Simulation summary

## cobalt tantalum telluride (CoTaTe$_{2}$) (P2$_{1}$/c)
r2SCAN+rVV10 results
bulk modulus: 41 GPa

## BaBe2Sb2 (I4/mmm)
DFT (PBEsol) results
lowest optical phonon at the zone centre (negative if imaginary): 31.79 cm⁻¹

## potassium sodium titanium fluoride (KNa$_{2}$TiF$_{6}$) (P1)
r2SCAN+U results
energy above hull: 45 meV/atom
density: 2.77 g/cm³

## lead zinc sulfide (Pb$_{3}$Zn$_{2}$S$_{5}$) (I$\bar{4}$m2)
hybrid DFT (HSE06) results
computed smallest direct gap: 1.377 eV
median energy of the optical transitions: 5.073 eV

## A15 V$_{3}$Si
DFT (LDA) results
elastic constant C33: 246 GPa
elastic constant C44: 79.9 GPa
elastic constant C66: 79.9 GPa
observed: C44 = 76.6 GPa (4.2 K)

## intermetallic CoRu$_{2}$Ga$_{3}$ (P4/mmm)
DFT (r2SCAN) results
colour CIELAB (L*): 71
colour CIELAB (a*): 6
colour CIELAB (b*): 0.00
colour CIELAB (C*): 6

## silver magnesium indium selenide (AgMg$_{2}$InSe$_{4}$) (I$\bar{4}$2m)
r2SCAN+rVV10 results
highest mode slope: 9.6 cm-1/GPa
highest mode Gruneisen parameter: 1.75
least Gruneisen parameter of modes from 50 cm-1: -1.1
bulk modulus: 52 GPa

## HfCu6Al6 (Immm)
DFT (r2SCAN) results
absorption of a small sphere in water (400 to 700 nm): 14 μm²/μm³
absorption of a small sphere in water (700 to 1350 nm): 4.9 μm²/μm³